Calculated properties

| crystal | space group | system | theory | remark | result | measured |
|---|---|---|---|---|---|---|
| hexagonal delafossite ScCuO2 | - | - | PBEsol | - | lowest optical phonon at the zone centre (negative if imaginary) 49.91 cm⁻¹; mean linear thermal expansion coefficient at 300 K 2.282 10⁻⁶/K; thermal expansion coefficient across the c axis at 300 K 5.133 10⁻⁶/K; thermal expansion coefficient along the c axis at 300 K -3.420 10⁻⁶/K; mean Grüneisen parameter at 300 K 0.375; heat capacity at constant pressure at 300 K 78.60 J/(mol K) | - |
| BaSrAl8 | Cmmm | - | PBEsol | doubtful: differences from other cells or methods may come from unequal k-meshes, smearings or other settings | mean linear thermal expansion coefficient at 300 K 14.34 10⁻⁶/K; mean Grüneisen parameter at 300 K 1.401; heat capacity at constant pressure at 300 K 232.2 J/(mol K); entropy at 298.15 K 299.6 J/(mol K) | - |
| tetragonal TiH2 | - | - | LDA | - | lowest optical phonon at the zone centre (negative if imaginary) 1175 cm⁻¹; mean linear thermal expansion coefficient at 300 K 5.082 10⁻⁶/K; mean Grüneisen parameter at 300 K 1.088; heat capacity at constant pressure at 300 K 27.303 J/(mol K); entropy at 298.15 K 26.529 J/(mol K) | heat capacity = 30.3 J/(mol K) (298.15 K), standard entropy = 29.7 J/(mol K) (298.15 K); TiH2 (Fm-3m): linear thermal expansion coefficient = 12.53 10⁻⁶/K (powder, 303 to 673 K, in-situ EXAFS) |
| ScAs | Fm-3m, No. 225 | - | PET-OMAD, quasi-harmonic to first order, at constant pressure (on a structure that the potential relaxed and DFT didn't) | - | heat capacity at constant pressure at 300 K by a learned potential 47.4 J/(mol K) | - |
| NiLa | Cmcm, No. 63 | - | PBEsol with the coupling to phonons | - | Sommerfeld coefficient γ 5.95 mJ/(mol K²) | Sommerfeld coefficient = 5 mJ/(mol K²) |
| HoAl2 | Fd-3m | element: Al | r2SCAN, harmonic, at constant volume | - | harmonic heat capacity at 298 K by r2SCAN 68.4 J/(mol K) | - |
| Nb2LiNaO6 | R3, No. 146 | - | PBEsol | - | mean linear thermal expansion coefficient at 300 K 20.27 10⁻⁶/K; mean Grüneisen parameter at 300 K 1.682; heat capacity at constant pressure at 300 K 198.2 J/(mol K); entropy at 298.15 K 196.5 J/(mol K) | - |
| TaKO3 | Pm-3m, No. 221 | at 4 GPa | PET-OMAD-S (machine-learned potential) | - | lowest optical phonon at the zone centre (negative if imaginary) 130.7 cm⁻¹; mean linear thermal expansion coefficient at 300 K 4.510 10⁻⁶/K; mean Grüneisen parameter at 300 K 1.056; heat capacity at constant pressure at 300 K 101.00 J/(mol K); entropy at 298.15 K 109.40 J/(mol K) | TaKO3 (Pm-3m) at ambient pressure: linear thermal expansion coefficient = 6.8 10⁻⁶/K (single crystal), heat capacity = 100 J/(mol K) (powder, 303.15 K, differential scanning calorimetry); TaKO3 (cubic perovskite, Pm-3m) at ambient pressure: Grüneisen parameter = 1.4 (298 K) |
| cubic SnMg2 | - | - | PBEsol | - | lowest optical phonon at the zone centre (negative if imaginary) 190.8 cm⁻¹; mean linear thermal expansion coefficient at 300 K 16.08 10⁻⁶/K; mean Grüneisen parameter at 300 K 1.381; heat capacity at constant pressure at 300 K 72.33 J/(mol K); entropy at 298.15 K 103.05 J/(mol K) | linear thermal expansion coefficient = 16 10⁻⁶/K (300 K), Grüneisen parameter = 1.27 (high-temperature value, thermal expansion), heat capacity = 72.5 J/(mol K) (300 K), standard entropy = 101.5 J/(mol K) (298 K) |
| cubic perovskite SrCrO3 | Pm-3m | double counting: following, kelvin: 600 | PBEsol+DMFT at 600 K | - | magnetic ions' share of the states at the poorer edge of the gap by DMFT, taken as 0 if there is no gap or a wide band sets it 0.0 %; electronic heat capacity coefficient by DMFT 25.5 mJ/(mol K²) | - |
| NbO | Pm-3m, No. 221 | - | PBEsol, quasi-harmonic to first order, at constant pressure | - | heat capacity at constant pressure at 300 K by PBEsol 40.6 J/(mol K) | heat capacity = 9.86 cal/(mol K) (298 K) |
| Rh2NiSe4 | C2/m, No. 12 | - | PBEsol+DMFT at 600 K with a fixed double counting | - | magnetic ions' share of the states at the poorer edge of the gap by DMFT, taken as 0 if there is no gap or a wide band sets it 0.0 %; electronic heat capacity coefficient by DMFT 16.1 mJ/(mol K²) | - |